We ran r2SCAN on GdCmV2O8 (I-4m2) and found that its valence-band effective DOS at 300 K is 9.7e+20 per cm³, its E(VB) − E(VB−1) in the spin channel of the valence-band maximum is 0.00 eV and its energy offset to the valence-band maximum of the other spin channel is 0.81 eV. We ran MACE-MPA-0 (machine-learned potential) on HfCr2N (P4/nmm) and found that its lowest q = 0 optical phonon frequency ν_opt (minus sign if imaginary) is 94.66 cm-1. We ran r2SCAN on Sc3VO (P4/mmm, #123) and found that its ρλ product along the least favorable axis is 50.5 ×10⁻¹⁶ Ω m². When double perovskite Ba2CoReO6 is calculated with r2SCAN, the avg. spin mag. moment per Co (own + induced) is 2.63 μ_B and the avg. spin mag. moment per Re (own + induced) is 0.63 μ_B. We ran r2SCAN on CaMgGa2 (Fm-3m, #225) and found that its volume per atom is 21.1 A^3/atom. We ran r2SCAN on TaNbB3 (Cmcm, #63) and found that its bulk modulus B_0 is 300 GPa. We ran r2SCAN+rVV10 on a disordered solid solution of SnSe0.1S0.9 (Pnma, #62) and found that its formation energy per atom is -0.52 eV per atom. We ran DD-RSH-CAM on Al-site Si in InAlSb2 (I-42d, #122) and found that its (+/0) CTL above the VBM is 1.42 eV and its donor ionization energy (+/0) is 0.00 eV. When BiNb3O9 (P2_1/m, #11) is calculated with r2SCAN, the nearest-neighbour Nb–O distance is 1.83 Å and the nearest-neighbour Bi–O distance is 2.41 Å. When C16H20Mo6N6NiO22 (P-1, #2) is calculated with r2SCAN+rVV10, the magnetization M is 0.03 μB/atom. We ran r2SCAN on KNaCdSiS2Se2 (P1, #1) and found that its lowest q = 0 optical phonon frequency ν_opt (minus sign if imaginary) is 55.28 cm-1, its orientationally averaged electronic relative permittivity ε_r,∞ is 4.670 and its long-wavelength refractive index n_∞ averaged over polarisation directions is 2.161. As measured, EuPd2Si2 (I4/mmm) has a highest zone-centre phonon of 339 cm⁻¹ (tetragonal ThCr2Si2-type, single crystal, 300 K, Raman scattering). When EuPd2Si2 (I4/mmm) is calculated with revPBE (remark: without LO-TO splitting), the maximum zone-center phonon frequency (no LO-TO splitting) is 341 cm-1. When CuScO2 (R-3m) is measured, the volume is 12.75 Å³/atom (diffraction). When delafossite CuScO2 (R-3m, #166) is calculated with r2SCAN+U+rVV10, the volume per atom is 12.6 A^3/atom. We ran r2SCAN+rVV10 with HSE06 band edges on the Bi vacancy in Ca6Bi2AsP (P2_1/c, #14) and found that its (3+/2+) CTL above the VBM is 0.34 eV, its (3+/2+) CTL below the CBM is 1.03 eV, its (2+/+) CTL above the VBM is 0.71 eV, its (2+/+) CTL below the CBM is 0.66 eV, its (+/0) CTL above the VBM is 1.31 eV and its donor ionization energy (+/0) is 0.05 eV. When NaCuReCl6 (P2_1, #4) is calculated with HSE06, the calculated minimum vertical gap between the valence and conduction bands is 2.52 eV and the calculated band-gap energy (incl. SOC) is 2.35 eV. When the YScIrNi(110) surface (F-43m, #216) (9.2 Å film) is calculated with MACE-MPA-0 (machine-learned potential), the specific surface energy is 1.08 J/m².